Calculated properties

Crystal & Space group & Functional & Average volume per atom [Å^3/atom] & experimental value \\
\hline
BaHgO$_{2}$ & R$\bar{3}$m & r²SCAN & 23.8 & BaHgO2 (P6322): volume = 20.59 Å³/atom (diffraction) \\
SrRuSi & P4/nmm & r²SCAN & 25.5 & - \\
NiAlCrO$_{4}$ & P4$_{1}$ & r2SCAN+U & 9.9 & - \\
Ga$_{4}$Ge$_{2}$TeSe & I$\bar{4}$ & PET-MAD-S 1.6 (machine-learned potential) & 25.1 & - \\